HfTi2C in R-3m / r2SCAN meta-GGA / colour CIELAB (L*): 69 / colour CIELAB (a*): 3 / colour CIELAB (b*): -5 / colour CIELAB (C*): 5
Ba2ScGaTe5 in Cmc21 / r2SCAN+rVV10 and r2SCAN / elastic constant (C11): 73.9 GPa / elastic constant (C12): 18.7 GPa / elastic constant (C13): 26.8 GPa / elastic constant (C22): 43.9 GPa / elastic constant (C23): 25.7 GPa / elastic constant (C33): 47.4 GPa
beta-tin, -1% (110) biaxial strain / PET-OMAD-S (machine-learned potential) / volume: 26.5 Å³/atom [observed: unstrained Sn (I41/amd): volume 27.05 Å³/atom (diffraction)]
Sr8AuSb5 in I-4 / r2SCAN+rVV10 / mean Bader basin volume (Sr): 21.6 Å³ / mean Bader basin volume (Au): 45.2 Å³ / mean Bader basin volume (Sb): 53.8 Å³
FeNiPd4 in C2/m / r2SCAN meta-GGA / plasma frequency: 5.93 eV / rms Fermi velocity: 4.97 ×10⁵ m/s / resistivity times mean free path: 9.13 ×10⁻¹⁶ Ω m² / lowest plasma frequency: 5.27 eV / highest plasma frequency: 6.65 eV / resistivity times mean free path along best axis: 6.68 ×10⁻¹⁶ Ω m²
Y3MnPt12 in P4/mmm / r2SCAN meta-GGA / states at the Fermi level: 0.80 per eV per atom
HfTi3Ir4SnSb3 in P-43m / r2SCAN meta-GGA / formation energy: -0.88 eV/atom
BaCaTiO4 in P21/m / r2SCAN meta-GGA / quadrupole coupling size (Ca): 2.06 MHz / highest NQR line (Ca): 0.437 MHz / field gradient Vzz (Ti): -4.13 ×10²¹ V/m² / field gradient's asymmetry (Ti): 0.79 / quadrupole coupling size (Ti): 24.6 MHz / highest NQR line (Ti): 4.93 MHz
Ca2Ni in Cmcm / r2SCAN meta-GGA / field gradient Vzz (Ni): 1.04 ×10²¹ V/m² / field gradient's asymmetry (Ni): 0.46 / quadrupole coupling size (Ni): 4.08 MHz / highest NQR line (Ni): 2.11 MHz
MgGa8 in I4/mmm / r2SCAN meta-GGA / electrons per atom (filled shells, Ga 4s): 1.3 / band centre from the Fermi level (filled shells, Ga 4s): -5.32 eV / electrons per atom (filled shells, Ga 4p): 1.9 / band centre from the Fermi level (filled shells, Ga 4p): -4.31 eV
MnNi5 in Cmmm, in the TaNi5 lattice / r2SCAN meta-GGA / lowest optical phonon at the zone centre (negative if imaginary): 175.1 cm⁻¹
Li7NpO6 in R3 / r2SCAN meta-GGA / energy above hull: 35 meV/atom / cohesive energy: 4.69 eV/atom / density: 4.50 g/cm³ / formation energy with spin-orbit coupling: -2.360 eV/atom
D03-ordered triiron aluminide / BEEF-vdW / density of states within about 0.4 eV of the Fermi level: 0.960 states/eV per atom / spin polarisation near the Fermi level: -45.76 % / largest spin moment on one atom: 2.411 μB [observed: ordered moment 1.46 μB (D03, for Fe, Fe1 site)]
AgInSeS in Cc / r2SCAN + SOC (remark: The undoped crystal's own electrons and holes change the coefficient by 10 μV/K or more up to 10¹⁹ per cm³ at 900 K, and the second set's often at heavier doping and lower temperature too. Those values, of which some even have their sign reversed, hang on the gap, and on giving electrons and holes the same relaxation time. r2SCAN usually makes a gap too narrow. HSE06 gives these bands a gap of 1.22 eV) / undoped Seebeck coefficient with scattering by density of states (600 K): -534 μV/K / undoped Seebeck coefficient with scattering by density of states (900 K): -343 μV/K
Er4Os7Ge6 in Im-3m / r2SCAN meta-GGA / states at the Fermi level per eV per atom of its element (Er 5d): 0.33 / states at the Fermi level per eV per atom of its element (Os 5d): 1.52 / states at the Fermi level per eV per atom of its element (Ge 4s): 0.018 / states at the Fermi level per eV per atom of its element (Ge 4p): 0.33
K3Ac2PuO6 in C2/m / r2SCAN meta-GGA / electron density of states mass: 0.80 m_e / effective density of conduction states at 300 K: 1.8e+19 per cm³ / distance to the next conduction band of its spin: 0.06 eV / hole density of states mass: 23 m_e / effective density of valence states at 300 K: 2.8e+21 per cm³ / distance to the next valence band of its spin: 0.10 eV
Ca6Al2Bi in Immm / r2SCAN meta-GGA / absorption of a small sphere in water (400 to 700 nm): 27 μm²/μm³ / absorption of a small sphere in water (700 to 1350 nm): 7.6 μm²/μm³
InGa3P2Sb2 in Pm / r2SCAN meta-GGA / lattice constant a: 6.808 Å / lattice constant b: 4.133 Å / lattice constant c: 7.287 Å / density: 5.097 g/cm³ / mean distance to the nearest neighbour: 2.480 Å / β of the conventional cell: 90.34 °
BaSi2O5 in Pnma, Ba vacancy / r2SCAN with HSE06 band edges / zero phonon line (electron capture at charge -1): 4.09 eV / relaxation energy (electron capture at charge -1): 1.47 eV / mean phonon energy (electron capture at charge -1): 80 meV / classical barrier to nonradiative capture (electron capture at charge -1): 1.16 eV / emission peak if radiative (electron capture at charge -1): 2.61 eV / emission width at 300 K (electron capture at charge -1): 0.85 eV
LaCoAsN in P4/nmm / r2SCAN meta-GGA / resistivity times mean free path along worst axis: 32.0 ×10⁻¹⁶ Ω m² / spin polarisation of current: 26 %
HfZr2Pt3Ni3Zn3 in Imm2 / GGA-PBEsol / volume: 15.0 Å³/atom
BaIn2 in Imma, -1.5% (001) biaxial strain / MACE-MPA-0 (machine-learned potential) / energy relative to the unstrained cell: 1.969 meV/atom / mean in-plane stress, positive in tension: -0.639 GPa
K2Pb(OH)6 (potassium hexahydroxoplumbate(IV)) in R-3, v_{O} center, host decomposition products as atomic reservoirs / r2SCAN with HSE06 band edges (remark: further charges may be stable) / formation energy with Fermi level at valence band top (charge +2): -3.02 eV / formation energy with Fermi level at valence band top (charge +1): -0.89 eV / formation energy with Fermi level at valence band top (charge 0): 2.48 eV
Ag5In3 in Cmmm / r2SCAN meta-GGA / width of hyperbolic range: 0.00 eV / mean interband ε2 from 800 to 2500 nm: 48
RbAg4Br7 in Immm / r2SCAN+rVV10 / reflectance (450 nm): 6 % / reflectance (550 nm): 0.0 % / reflectance (633 nm): 15 % / reflectance (650 nm): 20 %
CaIn2P2 in P63/mmc, N on P's site, in the growth that favours it most / r2SCAN with HSE06 band edges / formation energy with Fermi level in mid gap: 1.40 eV
VO (vanadium monoxide) in R-3m / GGA-PBEsol / volume: 8.6 Å³/atom [observed: VO (Fm-3m): volume 8.57 Å³/atom (diffraction)]
(101) NbAu2Zn3 surface in P4/mmm, film thickness 11.1 Å / r2SCAN+SOC (remark: doubtful: it includes the strain energy of another functional's geometry) / surface energy: 1.32 J/m2
AgGaOS in P21/c, hole carriers / r2SCAN + SOC (remark: The undoped crystal's own electrons and holes change the coefficient by 10 μV/K or more up to 10¹⁸ per cm³ at 900 K, and the second set's often at heavier doping and lower temperature too. Those values hang on the gap, and on giving electrons and holes the same relaxation time. r2SCAN usually makes a gap too narrow. HSE06 gives these bands a gap of 1.91 eV) / highest power factor over relaxation time (300 K): 30 ×10¹⁰ W/(m K² s) / highest power factor over relaxation time (600 K): 49 ×10¹⁰ W/(m K² s) / highest power factor over relaxation time (900 K): 59 ×10¹⁰ W/(m K² s)
Mn4ZnGa3 in C2 / r2SCAN meta-GGA / shear modulus: 40 GPa / Young's modulus: 101 GPa
FeBrCl2 in Imma / r2SCAN+U+rVV10 / hole mass (along a): 0.48 m_e / hole mass (along c): 3.0 m_e / hole mass (along b): 35 m_e
LiMg2Rh in Fm-3m / r2SCAN meta-GGA / formation energy: -0.36 eV/atom